Crystal; Space group; System; Method; Remark; Result; measured
InGaSe2; Pm; -; r²SCAN+rVV10; -; "D_calc 5.29 g/cm3; energy relative to competing phases 14 meV atom⁻¹; crystal binding energy relative to isolated atoms 3.42 eV per atom"; -
LaAu3Bi; Cmcm; -; r²SCAN; -; "La 5d orbital occupancy per atom 2.1; centre of gravity of the occupied La 5d states with respect to the Fermi energy -2.79 eV; La 4f orbital occupancy per atom 0.2; centre of gravity of the occupied La 4f states with respect to the Fermi energy -2.19 eV; Au 5d orbital occupancy per atom 9.6; centre of gravity of the occupied Au 5d states with respect to the Fermi energy -4.65 eV"; -
Sb2Se2S; R-3m; -; r²SCAN+rVV10; no self-trapped carrier was found; self-trapping energy of the hole polaron 0.00 eV; -
Cs2MgSiS4; Fddd; -; HSE; -; "theoretical E_g^dir 4.36 eV; D_calc 2.83 g/cm3; energy relative to competing phases -19 meV atom⁻¹"; -
KLiZnO2; C2/m; -; HSE; -; theoretical minimum direct band gap 3.946 eV; -
ErPS4; I41/acd; -; r²SCAN; -; incompressibility 47 GPa; -
IrSiS; P21; -; HSE; -; theoretical band gap 1.63 eV; -
LiTl4I5; R-3m; -; r²SCAN+rVV10; -; electron band mass 0.40 mₑ; -
Ba3PbBr4F4; P4mm; -; r²SCAN+rVV10; -; "theoretical E_g^dir 4.30 eV; theoretical E_gap with SO coupling 3.61 eV"; -
LaScTcO6; C2; -; r²SCAN; -; "DOS effective mass m_d* of the conduction band 6.7 mₑ; N_c at 300 K 4.3e+20 cm⁻³; energy difference from the first conduction band to the next with the same spin 0.04 eV; separation between the spin-up and spin-down conduction band minima 0.38 eV; hole effective mass m_h* 12 mₑ; m_dh* 10 mₑ"; -
Ti5CoSb2(210); I4/mcm; -; r²SCAN; -; surface energy 1.46 J/m²; -
amorphous HfSiO4; -; Mn on Si's site, mean over sites; r²SCAN; "the same calculation in HSE06 failed its lab check; a learned potential made the glass"; "(0/+) CTL above the VBM 0.84 eV; (-/0) CTL above the VBM 1.78 eV; (2-/-) CTL above the VBM 2.99 eV"; -
LaPdHg; P-62m; -; PBEsol + SOC; -; "temperature coefficient of resistivity at 300 K 0.34 % per K; resistivity ρ at T = 77 K 11 micro-ohm cm; lowest 8 nm nanowire resistivity among the three axes at 300 K 40 micro-ohm cm; electronic mean free path λ at T = 300 K weighted by contribution to the current 4.0 nm; Drude relaxation time at 300 K 9.1 fs; carrier thermal conductivity at 300 K according to the Wiedemann–Franz law 14 W/m-K"; -
Ag5Te2Se(010); C2/c; 13.4 Å film; r²SCAN+D3(BJ)-ATM; -; surface energy 0.35 J/m²; -
rutile GeO2; P42/mnm; vacancy of O next to interstitial H; HSE; -; "metastable (2+/3+) CTL above the VBM 2.50 eV; metastable (2+/3+) CTL below the CBM 1.24 eV"; -
Ba2SrCdS4; P2/m; -; GW (G0W0@r²SCAN); -; theoretical minimum direct band gap 3.209 eV; -
Y6Te2S; C2/m; -; r²SCAN+rVV10; -; "color coordinate L* 74; CIELAB red-green coordinate a* -1; CIE 1976 b* coordinate 9; chroma in the CIE L*a*b* colour space 9"; -
La6As2TeSe3; C2/m; -; r²SCAN+rVV10; -; maximum ρλ over the transport axes 27.5 ×10⁻¹⁶ Ω m²; -
RhNb3(PO4)6; R3; electrons; r²SCAN + SOC; The electrons are so heavy that they may hop rather than move in bands, which the calculation assumes; "maximum power factor per unit relaxation time (PF/τ) at 300 K 5.4 ×10¹⁰ W/(m K² s); maximum power factor per unit relaxation time (PF/τ) at 600 K 5.2 ×10¹⁰ W/(m K² s); maximum power factor per unit relaxation time (PF/τ) at 900 K 4.9 ×10¹⁰ W/(m K² s)"; -
Ta5C3N(010); Cm; -; r²SCAN; -; surface energy 1.91 J/m²; -
SrCu2O3; Pmmn; -1% uniaxial strain along [001]; GGA-PBEsol; -; "DOS near E_F (about ±0.4 eV) 0.302 states/eV per atom; elastic strain energy 0.425 meV atom⁻¹; uniaxial stress (+ tensile, − compressive) -1.002 GPa"; -
SrCaPb; Pnma; Sn substituting for Pb, 1 in 8; optB86b-vdW; doubtful: it includes the strain energy of another functional's geometry; substitution energy -0.37 eV; -
C15 CaIr2; -; -; r²SCAN; -; "interband part of Im ε(ω) at a photon energy of 3 eV 14; interband part of Im ε(ω) at a photon energy of 5 eV 5.4"; -
KMo2S4; P2; -; r²SCAN; -; ΔH_f -1.07 eV per atom; -
Y3WO7; C2221; -; r²SCAN+U; -; "effective electron mass in the c direction 0.76 mₑ; effective electron mass in the b direction 1.4 mₑ; m_e* along a 1.8 mₑ"; -
TaNb3C3; R3m; -; optB86b-vdW; -; DOS near E_F (about ±0.2 eV) 0.375 states/eV per atom; -
BaErReN4; P21/m; -; r²SCAN; 4f levels left out; "energy above hull (E_hull) 0.0 meV atom⁻¹; D_calc 7.43 g/cm3; heat of formation with spin-orbit effects included -1.092 eV per atom"; -
zinc oxide (10-10) with a PtSn4 overlayer; -; -; r²SCAN with HSE06 band edges; this method failed its lab check; "φ_Bn -0.09 eV; φ_Bp 2.59 eV"; -
Ba2Ti4O9F2; C2/m; hydrogen interstitial; r²SCAN with HSE06 band edges; further charges may be stable; "unpaired-spin count for q = +1 0.00; unpaired-spin count for q = 0 1"; -
Cu15Fe3Sc16AlTiO38N; Cm; -; r²SCAN+U; -; ΔH_f -2.60 eV per atom; -
zirconium silicate; I41/amd; -; r²SCAN, Reuss's bound at 300 K; -; r2SCAN Reuss-averaged bulk modulus at 300 K 216.5 GPa; bulk modulus = 227 GPa (zircon, tetragonal, single crystal, high-pressure single-crystal XRD)
La8InAl7O24; Pm-3m; -; HSE; -; theoretical band gap 4.69 eV; -